Computed values

[r2SCAN+rVV10] OsSbSe in Pbca, #61: magnetization M = 0.00 Bohr magnetons per atom
[G0W0 with spin-orbit coupling] scheelite-type CaMoO4 in I41/a: calculated band gap = 5.67 eV [expt.: band gap = 4.5 eV (tetragonal scheelite, single crystal, optical absorption)]
[HSE] Zr3VSe6 in R-3: calculated band gap = 0.00 eV
[r²SCAN] AlRhSr in P4/nmm, #129: ΔH_f = -0.77 eV atom⁻¹